According to r2SCAN, CaSc4Rh5 (P4/mmm) has a ΔHf of -0.94 eV atom⁻¹.

According to r2SCAN+rVV10, MgB7(001)/SnSb2Te4(0001) has an interfacial work of separation of 1.76 J m-2, a minimum interfacial distance of 2.24 angstrom and an interface dipole barrier of -0.40 eV.

According to r2SCAN, Li2ThP2 (P-3m1, no. 164) has a mean phonon frequency ⟨ω⟩ for Li atoms of 317 1/cm, a mean phonon frequency ⟨ω⟩ for Th atoms of 98 1/cm and a mean phonon frequency ⟨ω⟩ for P atoms of 239 1/cm.

According to r2SCAN, ScFeNiP2 (I-4m2, no. 119) has a product of resistivity and electron mean free path along the least favourable axis of 17.6 ×10⁻¹⁶ Ω m² and a transport spin polarization Pt of 43 %.

At the r2SCAN level, Cu2BiAlSe4 (I-42m) shows a ΔHf of -0.47 eV atom⁻¹.

At the r2SCAN level, La2Ni3RhAs4 (P-4m2, no. 115) shows a K0 of 125 GPa.

According to r2SCAN, Y7PS5 (C2/m, no. 12) has a 4d-projected local density of states at the Fermi level per eV per yttrium atom of 0.68, a 3p-projected local density of states at the Fermi level per eV per phosphorus atom of 0.072 and a 3p-projected local density of states at the Fermi level per eV per sulfur atom of 0.067.

According to PBEsol, a Hf3Pd5(110) slab (P4/mmm, no. 123) (9.6 Å thick film) has a γ_surf of 1.72 J m-2.

At the r2SCAN+rVV10 level, KAg2CeCl8 (P-1) shows an average volume per atom of 27.3 Å3/atom.

At the r2SCAN level, an oxygen–titanium defect pair (O_i–Ti_Si) in 4H-SiC shows an E_bind (energy released on pairing) for Ti_Si⁰ + O_i⁺¹ -> (Ti_Si–O_i)⁺¹ of 0.89 eV, an E_bind (energy released on pairing) for Ti_Si⁰ + O_i⁰ -> (Ti_Si–O_i)⁰ of 1.14 eV and an E_bind (energy released on pairing) for Ti_Si⁰ + O_i⁻² -> (Ti_Si–O_i)⁻² of 1.01 eV.

According to WC, S substituting for Te (next to 3 Ga) in InGa3Se4Te2 (Cm) (8.33% S) has a calculated max. energy gap near EF of 0.481 eV and a calculated gap between the highest occupied and lowest unoccupied levels of 0.481 eV.

According to r2SCAN+U, HoFeO3 (Pnma, no. 62) has a ΔHf of -2.91 eV atom⁻¹. In the lab, it shows a formation enthalpy of -1364 kJ/mol (298.15 K, solid-state electrochemical cells and DSC).

At the r2SCAN+rVV10 with HSE06 band edges level, substitutional lithium on the strontium site (Li_Sr) in Sr2ZnP2 (Ibam, no. 72) (at the chemical potential limit most favorable to the defect) shows a charge-state 0 formation energy (EF at the VB maximum) of 1.56 eV and a charge-state -1 formation energy (EF at the VB maximum) of 1.59 eV.

At the r2SCAN level, ilmenite-type CoMnO3 shows a max. atomic moment of 2.47 μ_B, a magnetization of 0.00 T and a min(E_non-FM) − EFM of -110 meV per magnetic atom. In experiments on it, the saturation magnetisation is 0.161 T (ilmenite, 298 K).

According to r2SCAN+D3(BJ), a sheet of Sc2CF2 (R-3m) (1 layer) has an energy of cleavage of 0.33 J m-2.

At the vdW-DF-C09 level, Tl4IrO4 (C2/m) shows a magnetization M of 0.27 μB per atom.

At the vdW-DF2 level, 1T-VSe2 (P-3m1, no. 164) shows a magnetization M of 0.35 μB per atom.

According to r2SCAN with HSE06 band edges, a niobium monovacancy (V_Nb) in GaNbO4 (C2/m, no. 12) (remark: further charges may be stable) has a (0/+3) thermodynamic transition level above the valence band edge of 1.16 eV, a (0/+3) thermodynamic transition level below the conduction band edge of 3.96 eV, a (−1/0) thermodynamic transition level above the valence band edge of 2.08 eV, a (−1/0) thermodynamic transition level below the conduction band edge of 3.04 eV, a (−2/−1) thermodynamic transition level above the valence band edge of 2.89 eV and a (−2/−1) thermodynamic transition level below the conduction band edge of 2.23 eV.

At the r2SCAN level, TiRhCoGa (I-4m2) shows a density of states within about 0.4 eV of the Fermi energy of 0.328 states/eV per atom and a maximum local spin moment of 1.356 μ_B.

At the r2SCAN shifted to the HSE06 gap level, pseudobrookite Sc2TiO5 shows a direct absorption onset at α = 1 μm⁻¹ of 5.05 eV, a calculated absorption onset relative to the band gap of 0.13 eV, a direct absorption onset at α = 10 μm⁻¹ of 5.35 eV, an α_dir(589 nm) of 0.00 per μm and a limiting efficiency of a 0.5-micrometre-thick solar cell based on the direct absorption spectrum of 0.0 %.

According to r2SCAN, the (100) surface of MgZnSiO4 (Pnma) has a γ_surf of 1.19 J m-2.

According to rMS-RPBEl, the (11-20) surface of RbCrF6 (R-3) (7.5 Å film) has a CBM depth below vacuum of 7.18 eV.

According to PBEsol, BiSbV2O8 (P2) (+3% biaxial strain in the (100) plane) (remark: without LO-TO splitting) has a highest Γ-point phonon frequency of 882 1/cm.

According to r2SCAN, Ti2CrRh (P4/mmm, no. 123) has a shear modulus G of 89.1 GPa, a modulus of elasticity in tension of 227 GPa, a Poisson's ratio σ of 0.27, a density of 7.25 g/cm^3, a modulus of hydrostatic compression of 167 GPa and a Ranganathan–Ostoja-Starzewski anisotropy index of 0.03.